{"formula": "FeMoO4F", "sg": "P4/nmm", "xc": "r²SCAN+U", "calculated band gap [eV]": 2.4}
{"formula": "SrSe4", "sg": "C2/c", "xc": "HSE06", "calculated band gap [eV]": 1.1}
{"formula": "TiW2NiSi4", "sg": "Pm", "case": "uniaxially strained by -1.2% along [010]", "xc": "HSE06", "calculated band gap [eV]": 0.0}
{"formula": "SrAuAs", "sg": "P-6m2", "case": "at the lattice parameters of SrAuP", "xc": "vdW-DF-cx", "calculated band gap [eV]": 0.0}
{"formula": "Gd2O2(CN2)", "sg": "P-3m1", "xc": "HSE06", "calculated band gap [eV]": 5.1}
{"formula": "NbS3-I", "sg": "P-1", "case": "+1.6% biaxial strain in the (001) plane, other dimensions held", "xc": "rev-vdW-DF2", "calculated band gap [eV]": 0.3, "expt.": "unstrained NbS3 (P-1): band gap 1.0 eV (photoconduction edge)"}
{"formula": "Sr2Zn4Ga3Ge", "sg": "P-4m2", "xc": "r2SCAN", "calculated band gap [eV]": 0.0}
{"formula": "rock-salt AgCl", "sg": "Fm-3m", "case": "+1.6% uniaxial strain along [111], other dimensions held", "xc": "HSE06", "remark": "doubtful: the pseudopotential, basis or grid may have caused an error", "calculated band gap [eV]": 1.8, "expt.": "unstrained AgCl (rock salt, Fm-3m): band gap 3.25 eV (indirect)"}
{"formula": "Rb2AgU3S8", "sg": "Cm", "xc": "HSE06", "calculated band gap [eV]": 1.1}
{"formula": "ZrSi2C3", "sg": "Imm2", "xc": "HSE06", "calculated band gap [eV]": 1.1}
{"formula": "Zr2CoCu", "sg": "P21/m", "xc": "r2SCAN", "calculated band gap [eV]": 0.0}
{"formula": "Sr4EuCl10", "sg": "I4/mmm", "xc": "HSE06", "calculated band gap [eV]": 3.9}
{"formula": "TiAg6Al5", "sg": "Cmmm", "case": "at the lattice parameters of TiRu6Al5", "xc": "r2SCAN", "calculated band gap [eV]": 0.0}
{"formula": "Nd6C3F2", "sg": "C2/m", "xc": "HSE06", "remark": "4f levels left out", "calculated band gap [eV]": 0.0}
{"formula": "AgSbP2Te6", "sg": "R-3", "xc": "r²SCAN+rVV10", "calculated band gap [eV]": 0.8}
{"formula": "Sr3Y2MoO9", "sg": "P-3m1", "case": "at the lattice parameters of Ba3Y2MoO9", "xc": "LDA", "calculated band gap [eV]": 1.8}
{"formula": "VIr", "sg": "P4/mmm", "case": "at the lattice parameters of VNi", "xc": "HISS+SOC", "calculated band gap [eV]": 0.0}
{"formula": "C10Br8N2", "sg": "P21/c", "xc": "HSE06+D3(BJ)", "calculated band gap [eV]": 3.4}
{"formula": "Ba2Pt2SnSbGe4", "sg": "Amm2", "xc": "HSE12s+SOC", "calculated band gap [eV]": 0.0}
{"formula": "Ba3CaPb2O8", "sg": "P-3m1", "xc": "r2SCAN", "calculated band gap [eV]": 2.3}
{"formula": "Pm3AuO6", "sg": "P-1", "xc": "HSE06", "remark": "4f levels left out", "calculated band gap [eV]": 3.5}
{"formula": "Y4N3", "sg": "I4/mmm", "xc": "PBEsol", "remark": "doubtful: it relaxed to a cell whose proportions differ from the given one's by over 8%", "calculated band gap [eV]": 0.0}
{"formula": "Na4BaBi2", "sg": "R-3m", "xc": "r2SCAN", "calculated band gap [eV]": 0.7}
{"formula": "YNi4Ga", "sg": "P-6m2", "xc": "r2SCAN", "calculated band gap [eV]": 0.0}